According to DFT (r2SCAN), Li$_9$Al$_4$Sn$_5$ (P-3m1) has a volume of 19.3 Å³ per atom.
At the hybrid DFT (HSE06) level, LaHfN$_3$ (Pmmn) shows a volume of 14.5 Å³ per atom.
According to DFT (r2SCAN), Sr$_5$Sm$_2$O$_8$ (P-3m1) has a volume of 17.3 Å³ per atom.
According to DFT (PBE), LiRhPd$_2$Bi$_2$ (P3m1) has a volume of 18.8 Å³ per atom.
At the DFT (PBE) level, TiSiC$_2$ (R3m) (-0.75% biaxial strain in the (0001) plane) shows a volume of 11.7 Å³ per atom.
According to r2SCANh, Li$_2$MgS$_2$ (P6$_3$mc) has a volume of 18.7 Å³ per atom.
According to DFT (r2SCAN), perovskite CaFeO$_3$ (Pnma) has a volume of 10.6 Å³ per atom.
When BP (F-43m) at ambient pressure is measured, the volume is 11.77 Å³/atom (diffraction). According to vdW-DF-cx, wurtzite BP (at 1.5 GPa) has a volume of 11.8 Å³ per atom.
According to DFT (r2SCAN), PbSiO4 (I41/amd) has a volume of 11.6 Å³ per atom.
At the DFT (r2SCAN) level, MnCoB$_8$ (P2$_1$2$_1$2) shows a volume of 7.2 Å³ per atom.
According to DFT-LDA, GaSnB$_2$ (R-3m) (at 7.5 GPa) has a volume of 12.4 Å³ per atom.
According to r2SCAN+U, Na$_2$NiFeO$_4$ (P-1) has a volume of 10.2 Å³ per atom.
At the DFT (PBE) level, ordered Cd$_{0.5}$Zn$_{0.5}$O (P3m1) shows a volume of 14.5 Å³ per atom.
At the PBEsol+U level, ZnSiN$_2$ (P3m1) (+2% biaxial strain in the (0001) plane) shows a volume of 10.5 Å³ per atom.
At the DFT (r2SCAN) level, rock-salt CaSe (Fm-3m) shows a volume of 26.2 Å³ per atom.
According to DFT (PBEsol), AlGe$_2$TaO$_6$ (Fm-3m) has a volume of 11.2 Å³ per atom.
Measurements on SrFe2As2 (Fmmm) find a volume of 18.92 Å³/atom (diffraction). According to DFT (PBEsol), SrFe2As2 (Fmmm) has a volume of 17.4 Å³ per atom.
According to DFT (r2SCAN), Mg$_2$SiC$_2$ (I-42d) has a volume of 11.9 Å³ per atom.
At the DFT (PBEsol) level, TiNb$_2$Ru$_3$ (P4/mmm) shows a volume of 15.0 Å³ per atom.
In experiments on RuAl (Pm-3m), the volume is 13.39 Å³/atom (diffraction). At the WC level, CsCl-type RuAl shows a volume of 13.4 Å³ per atom.
At the DFT (r2SCAN) level, Cs$_2$CuSb (Cmcm) shows a volume of 40.6 Å³ per atom.
According to rev-vdW-DF2, ThCl2 (P-3m1) has a volume of 25.8 Å³ per atom.
According to DFT (PBE), YScIn$_2$N$_4$ (C2/m) has a volume of 13.1 Å³ per atom.
In the lab, unstrained InAs (F-43m) shows a volume of 27.79 Å³/atom (diffraction). According to DFT (PBE), 2H-InAs (+3% biaxial strain in the (0001) plane) has a volume of 30.7 Å³ per atom.